Simulation summary

Compound, Space group, Case, Method, Remark, Result, measured
LaAmCl₆, P6̄, -, r2SCAN+rVV10, -, hole mass (in the ab plane) 11 m_e; hole mass (along c) 3.1 m_e, -
MgSeO₃ (magnesium selenite), Pnma, "magnesium interstitial migration, ion charge: 2, path: the easiest", HSE06 on a learned potential's paths, -, migration barrier 0.49 eV, -
Ca₂InRuO₆, P2₁/c, at 300 K, DFT (r2SCAN), -, lattice thermal conductivity within one 100 nm grain (a) 3.4 W/(m K); lattice thermal conductivity within one 100 nm grain (b) 3.5 W/(m K); lattice thermal conductivity within one 100 nm grain (c) 3.4 W/(m K), -
Sr₃AlP₃, Cmce, "carbon at the phosphorus position, site 8f at 0 0.21 0.4", r2SCAN+rVV10 with HSE06 band edges, -, unpaired electrons (charge +2) 1; unpaired electrons (charge +1) 0.00; unpaired electrons (charge 0) 1; unpaired electrons (charge -1) 0.00, -
Mn₄Nb₂O₉, P3̄c1, -, HSE06+D3, D3 may have made this false, spin moment of Mn 4.19 μB, "ordered moment = 5 μB (trigonal, for Mn, 4.2 K)"
HgAl₄As₄S, R3m, -, HLE16, -, mean electron effective mass 0.16 electron masses, -
SrPdZnGa, R3m, -, DFT (r2SCAN), -, unscreened plasma energy of free electrons 4.74 eV; least unscreened plasma energy over polarisations 1.99 eV; lowest plasmon 3.22 eV; width of clear window above plasmon 0.00 eV; plasmonic quality −ε1/ε2 at 633 nm 1.1; sunlight absorbed by an opaque piece 36 %, -
InSeS₂, P1, -, rVV10, -, formation energy -0.33 eV per atom, -
Ti₅ZnSb₃, P6₃/mcm, -, DFT (r2SCAN), -, unscreened plasma energy of free electrons 2.32 eV; least unscreened plasma energy over polarisations 2.26 eV; lowest plasmon 17.65 eV; sunlight absorbed by an opaque piece 46 %; daylight through a 10 nm film 31 %; width of hyperbolic range 0.00 eV, -
Ca₂BN₂H, Pnma, at 300 K, DFT (r2SCAN), -, lattice thermal conductivity 4.6 W/(m K); isotopically pure lattice thermal conductivity 4.7 W/(m K); lattice thermal conductivity in 100 nm grains 3.7 W/(m K); lattice thermal diffusivity 2.3 mm²/s; isochoric heat capacity 1.97 MJ/(m³ K); heat capacity weighted anharmonic linewidth percent of frequency 1.9, -
ScHf₅N₅, R3m, -, DFT (r2SCAN), -, density 12.09 g/cm³; energy above competing phases 5 meV/atom; cohesive energy 7.28 eV/atom; states at Fermi level 0.26 per eV per atom, -
Bi₄SeTe₅, C2/m, -, PET-OMat-S (machine-learned potential), -, bulk modulus 20 GPa, -
Ti₅Co₆Cu, Immm, -, PBEsol+DMFT, -, largest lasting moment of a d shell in the paramagnet 0.271 μB; largest instantaneous moment of a d shell 1.616 μB; mass enhancement of the quasiparticles 1.421, -
Li₄OsH₆, R3̄c, -, DFT (r2SCAN), -, field gradient Vzz (H) 1.05 ×10²¹ V/m²; field gradient's asymmetry (H) 0.06; quadrupole coupling size (H) 0.073 MHz; highest NQR line (H) 0.056 MHz, -
FePO4, Pbca, -, hybrid DFT (HSE06), -, sizes of the largest moments within atomic spheres (Fe) 3.89 μB; sizes of the largest moments within atomic spheres (O) 0.11 μB, "FePO4 (Pnma): ordered moment = 4.15 μB (for Fe, at 2 K, by neutron diffraction, on a powder)"
Ni6SbSe2, I4mm, -, DFT (r2SCAN), -, field gradient Vzz (Sb) 0.43 ×10²¹ V/m²; field gradient's asymmetry (Sb) 0.00; quadrupole coupling size (Sb) 5.67 MHz; highest NQR line (Sb) 1.70 MHz, -
chalcopyrite silver indium telluride, -, -, DFT-PBE, -, volume 35.0 Å³ per atom, volume = 33.02 Å³/atom (diffraction)
Y₆SbP₃S₂, C2/m, -, DFT (r2SCAN), -, resistivity times mean free path along worst axis 25.5 ×10⁻¹⁶ Ω m², -
amorphous Ge19Te42S39, -, -, r2SCAN+rVV10, a learned potential made the glass; the alloy has partly unmixed; its conductivities tend to be high, Cahill-Pohl minimum thermal conductivity at 300 K 0.27 W/(m K); Cahill-Pohl minimum thermal conductivity at high temperature 0.28 W/(m K); longitudinal speed of sound 2.36 km/s; transverse speed of sound 1.30 km/s, -
La3As5O12, I-43m, -, hybrid DFT (HSE06), -, computed least direct gap 4.27 eV; computed band gap with spin-orbit coupling 4.10 eV, -
Zr₆RuTeSe, P6̄, -, r2SCAN-L, -, volume 20.9 Å³ per atom, -
C₁₀H₈N₆, P2₁/c, +3.38% shear strain between [100] and [010], HSE06+D3, -, mean distance to the nearest neighbour 1.158 Å; shortest distance from C to its first shell of neighbours 1.076 Å; longest distance from C to its first shell of neighbours 1.445 Å, -
Na₂NbBr₆, R3̄, -, r2SCAN+rVV10, -, net magnetic moment 0.11 μB per atom, -
Fe₂CoPtN, P4/mmm, -, DFT (r2SCAN), -, magnetisation 1.60 T; spin polarisation at Fermi level -65 %, -